DFT results

[r2SCAN+rVV10 shifted to the HSE06 gap] hexagonal zinc thioindate (P-3m1, No. 164): refractive index at 589 nm (E ⊥ c) = 2.59, c-axis refractive index at 589 nm = 2.66; vs measured: ZnIn2S4 (R3m): refractive index 2.5 (single crystal, at 480 nm, interference fringes at 10 micrometre wavelength)
[r2SCAN with HSE06 band edges] Ba2SrSeO6 (Fm-3m), F on O's site, in the growth that favours it most: E_form at the VBM (q = +1) = -0.78 eV, E_form at the VBM (q = 0) = 2.20 eV, E_form at the VBM (q = -1) = 5.31 eV
[r2SCAN+D3(BJ)-ATM] ordered In0.625Ga0.375Se (Pm, No. 6), V_Ga[0] (site 1 of 3), supercell of 32 atoms (remark: doubtful): total spin magnetic moment of the cell = 1 μB
[r2SCAN+rVV10] Nd2TeS2 (P-3m1, No. 164), (0001) surface plane (remark: about 0.5 eV less on a face of like energy; 4f levels left out): surface semilocal EA = 4.05 eV, surface IE (semilocal DFT) = 5.91 eV
[r2SCAN and r2SCAN+rVV10] Ga2TeS2 (I4_1md, No. 109) (remark: signs depend on the cell's orientation): ionic Pockels coefficient r33 = -0.17 pm/V, ionic Pockels coefficient r13 = -0.02 pm/V, ionic Pockels coefficient r51 = -0.18 pm/V
[optB86b-vdW] CsSCN (caesium thiocyanate) (Pnma, No. 62): aggregate shear modulus = 5.52 GPa, polycrystalline Young's modulus E = 14.8 GPa, effective isotropic Poisson ratio = 0.340, elastic stiffness c11 = 20.4 GPa, elastic stiffness c12 = 7.7 GPa, elastic stiffness c13 = 17.0 GPa
[vdW-DF3-opt2] Ta4CdC2As (P-6m2): density of states within about 0.2 eV of the Fermi energy = 0.336 states/eV per atom
[r2SCAN+rVV10] Cu2HgSnTe3S (Cm), (11-1) surface, ending in Cu over Te and, on the other side, ending in Te over Sn: surface energy γ̄ (mean of top and bottom surfaces) = 0.53 J/m^2, tensile surface stress averaged over both faces and all in-plane directions = 0.5 N/m
[r²SCAN] hexagonal dinickel phosphide: a-axis plasma energy = 3.9 eV, ħω_p,c = 3.7 eV
[r2SCAN + spin-orbit coupling] Hg3AsS4Cl (P6_3mc, No. 186): 900 K conductivity-to-relaxation-time ratio (undoped) = 0.00023 ×10¹⁸ per Ω m s
[r²SCAN] Ac(BH4)3 (Fm-3c, No. 226): electron DOS mass mde = 3.3 m₀, Nc at 300 K = 1.5e+20 cm⁻³, energy difference between the first and second conduction bands = 0.00 eV, effective hole mass = 1.3 m₀, m*_DOS,h = 6.0 m₀, valence band effective density of states Nv at 300 K = 3.7e+20 cm⁻³
[PBEsol] Fe3Pt2PdNi6 (Pmm2, No. 25), at a pressure of 7.5 GPa: volume = 12 Å³ per atom
[r²SCAN] Rb2Zn5P4 (Cmcm, No. 63): E_above_hull = 7 meV per atom, cohesion energy = 2.48 eV per atom, density ρ = 4.67 g/cm3
[r²SCAN] ordered Ta2In0.5Al0.5C (P-6m2, No. 187): mean Bader effective charge QB of Ta = 1.14 e, mean Bader effective charge QB of In = -0.44 e, mean Bader effective charge QB of Al = -0.13 e, mean Bader effective charge QB of C = -2.00 e
[r2SCAN+rVV10] ZrAtBr2 (Ama2, No. 40): net spin moment = 0.0 μB per atom
[r²SCAN] HfTi2InB (P4/mmm, No. 123): NN Ti–B separation = 2.18 angstrom, NN Hf–B separation = 2.27 angstrom, NN Hf–In separation = 3.08 angstrom
[LDA] GePoS (P2_1/m, No. 11): density of states within about 0.4 eV of the Fermi energy = 0.501 states/eV per atom
[r²SCAN] CaPd8Ga4 (I4/mmm, No. 139): interband ε2 at 3 eV = 11, interband ε2 at 5 eV = 5.2
[r2SCAN+rVV10] Tl2Pu2TeSe6 (C2/m, No. 12): plutonium site moment = 4.82 μB
[r2SCAN+rVV10] Cs3Ag2Br7 (I4/mmm, No. 139): volume = 34 Å³ per atom
[r2SCAN+U+rVV10] LiFe2Cl6 (C2, No. 5): E_above_hull = 74 meV per atom, density ρ = 2.59 g/cm3
[r2SCAN+U] Li7Mn20O40 (Cm, No. 8), element: Li: mean binding energy Eb of the Li atoms = 4.30 eV, average voltage for complete lithium deintercalation = 4.30 V, (V_filled − V_empty)/V_empty for Li insertion = 5.2 %, decomposition energy after full lithium extraction (negative if stable) = 119 meV per atom
[r²SCAN] IrO2F (Cc, No. 9): mean Ir on-site force constant = 645 N/m, mean O on-site force constant = 260 N/m, mean F on-site force constant = 140 N/m
[r2SCAN + spin-orbit coupling] ordered ZnTe0.5Se0.5 (P3m1, No. 156), p-type carriers (remark: The undoped crystal's own electrons and holes change the coefficient by 10 μV/K or more up to 10¹⁸ per cm³ at 900 K, and the second set's often at heavier doping and lower temperature too. Those values hang on the gap, and on giving electrons and holes the same relaxation time. r2SCAN usually makes a gap too narrow. HSE06 gives these bands a gap of 1.21 eV): highest power factor normalised by the relaxation time at 300 K = 3.5 ×10¹⁰ W/(m K² s), highest power factor normalised by the relaxation time at 600 K = 9.9 ×10¹⁰ W/(m K² s), highest power factor normalised by the relaxation time at 900 K = 18 ×10¹⁰ W/(m K² s)